Calculations on Mg<sub>2</sub>CdSe<sub>3</sub> (space group Cc) with r2SCANh yield a low-frequency dielectric constant of 7.4.
With r2SCAN meta-GGA, we obtain for Hf<sub>2</sub>Cu on InAlP<sub>2</sub>(001) an interfacial energy σ of -0.42 J m-2.
With r2SCAN+U, we obtain for low-temperature tetragonal (LTT) Nd<sub>2</sub>NiO<sub>4</sub> a crystallographic density D<sub>x</sub> of 7.41 g/cm3 and a ΔE vs. competing phases of 26 meV atom⁻¹.
Calculations on Zn substituting for Al in Hf6PtAl2 (space group P-62m) (1 in 6) with r2SCAN meta-GGA yield a near-Fermi-level density of states (DOS, window half-width ≈ 0.4 eV) of 0.833 states/eV per atom.
Calculations on the (11-20) facet of YAuSi (space group P6<sub>3</sub>mc) (slab thickness = 10.6 Å) with HISS+SOC (remark: doubtful: it includes the strain energy of another functional's geometry) yield a surface energy per unit area of 1.58 J m-2.
Calculations on VAgAl (space group P4/nmm) with r2SCAN meta-GGA yield an ε<sub>2</sub>^inter(0.5 eV) of 19, an ε<sub>2</sub>^inter(0.75 eV) of 17, an ε<sub>2</sub>^inter(1 eV) of 26, an ε<sub>2</sub>^inter(1.25 eV) of 31, an ε<sub>2</sub>^inter(1.5 eV) of 23 and an ε<sub>2</sub>^inter(2 eV) of 23.
Calculations on GaAlAs<sub>2</sub> (space group P3m1) (biaxially strained by +1.5% in the (0001) plane, cell otherwise fixed) with DD-RSH-CAM yield a calculated energy gap of 1.36 eV.
With r2SCAN meta-GGA, we obtain for MgPt<sub>2</sub> (space group I4<sub>1</sub>/amd) an ε<sub>2</sub>^inter(0.5 eV) of 87, an ε<sub>2</sub>^inter(0.75 eV) of 62, an ε<sub>2</sub>^inter(1 eV) of 52, an ε<sub>2</sub>^inter(1.25 eV) of 44, an ε<sub>2</sub>^inter(1.5 eV) of 32 and an ε<sub>2</sub>^inter(2 eV) of 21.
Calculations on In2GeSe4 (space group C2/m) with r2SCAN + spin-orbit coupling (remark: The undoped crystal's own electrons and holes change the coefficient by 10 μV/K or more up to 10¹⁹ per cm³ at 600 K and up to 10²⁰ at 900 K, and the second set's often at heavier doping and lower temperature too. Those values, of which some even have their sign reversed, hang on the gap, and on giving electrons and holes the same relaxation time. r2SCAN usually makes a gap too narrow. HSE06 gives these bands a gap of 0.56 eV) yield an undoped Seebeck coefficient at 300 K in the density-of-states scattering model of -329 μV/K, an undoped Seebeck coefficient at 600 K in the density-of-states scattering model of -146 μV/K and an undoped Seebeck coefficient at 900 K in the density-of-states scattering model of -99 μV/K.
Calculations on a Zn<sub>Mg</sub> center in Mg<sub>2</sub>ZnTe<sub>3</sub> (space group Cc) (4a site at x = 0.0, y = 0.25, z = 0.5, growth conditions giving the lowest defect formation energy) with r2SCAN+rVV10 with HSE06 band edges yield a ΔE<sub>f</sub>(q = 0) with the Fermi energy at the VBM of 0.05 eV, a ΔE<sub>f</sub>(q = -1) with the Fermi energy at the VBM of 3.51 eV and a ΔE<sub>f</sub>(q = -2) with the Fermi energy at the VBM of 6.28 eV.
With r2SCAN meta-GGA, we obtain for AgAl5 (space group P-3m1) an ε<sub>2</sub>^inter(3 eV) of 8.5 and an ε<sub>2</sub>^inter(5 eV) of 1.8.
With r2SCAN meta-GGA, we obtain for Pd₂DySi₂ (space group I4/mmm) a mean atoms-in-molecules (AIM) basin volume for Dy of 16.2 Å³, a mean atoms-in-molecules (AIM) basin volume for Pd of 18.6 Å³ and a mean atoms-in-molecules (AIM) basin volume for Si of 15.5 Å³.
With PET-MAD-S 1.6 (machine-learned potential), we obtain for LaTi<sub>2</sub>Ga<sub>4</sub> (space group I4/mmm) a formation energy per atom of -0.56 eV/atom.
Calculations on NH4Ni(HCO2)Cl2 (space group C2/c) with HSE06 hybrid DFT yield a calculated energy gap of 4.34 eV.
With r2SCAN meta-GGA, we obtain for BaMg<sub>2</sub>InSi (space group I4mm) a main component V<sub>zz</sub> of the EFG tensor at Ba of 5.35 ×10²¹ V/m², a η<sub>Q</sub>(Ba) of 0.00, a modulus of the barium nuclear quadrupole coupling e²Qq/h of 30.5 MHz, a highest NQR transition frequency for Ba of 15.3 MHz, a main component V<sub>zz</sub> of the EFG tensor at Mg of 0.69 ×10²¹ V/m² and a η<sub>Q</sub>(Mg) of 0.96.
With GW (G0W0 from r2SCAN), we obtain for Be2Ge2AsP3 (space group C2) a calculated energy gap of 1.69 eV.
Calculations on the (S<sub>O</sub>–N<sub>i</sub>) defect complex in monoclinic hafnium oxide (space group P2<sub>1</sub>/c) with HSE06 hybrid DFT (remark: S_O–N_i(+1) can rearrange into a lower defect; S_O–N_i(-1) can rearrange into a lower defect; S_O–N_i can rearrange into a lower defect; a level of S_O–N_i may be missing) yield an E(+/-) - E<sub>VBM</sub> of 3.08 eV and an E<sub>CBM</sub> - E(+/-) of 2.61 eV.
With PET-OMat-S (machine-learned potential), we obtain for ZnPb<sub>2</sub>HgS<sub>4</sub> (space group P-42m) (lattice parameters set to ZnCd<sub>2</sub>HgS<sub>4</sub> values) (remark: without LO-TO splitting) an ω<sub>max</sub>(Γ) of 346 cm^-1.
Calculations on YScAgAl (space group F-43m) with r2SCAN meta-GGA yield an elastic constant C<sub>11</sub> of 107 GPa, an elastic constant C<sub>12</sub> of 60.8 GPa and an elastic constant C<sub>44</sub> of 47.5 GPa.
Calculations on LiCa<sub>2</sub>Ga<sub>2</sub>N<sub>2</sub>F (space group I4/mmm) with r2SCAN meta-GGA yield a formation energy per atom of -1.34 eV/atom.
With r2SCAN+rVV10, we obtain for Cs3LiHg2Cl9 (space group P-3m1) a calculated electronic band gap E<sub>g</sub> with SOC included of 0.00 eV.
Calculations on Ir<sub>2</sub>Ga<sub>9</sub> (space group P2<sub>1</sub>/c) with r2SCAN meta-GGA yield a volume of 16.4 Å³/atom. When Ir2Ga9 (Pc) is measured, the volume is 16.48 Å³/atom (diffraction).
Calculations on the (331) facet of InGa<sub>3</sub>Sb<sub>4</sub> (space group P-43m) with r2SCAN+rVV10 (remark: may be polar) yield a surface energy per unit area of 0.76 J m-2.
With PET-OMat-S (machine-learned potential), we obtain for Mg<sub>3</sub>Pd<sub>3</sub>In (space group R-3m) a K<sub>0</sub> of 81 GPa.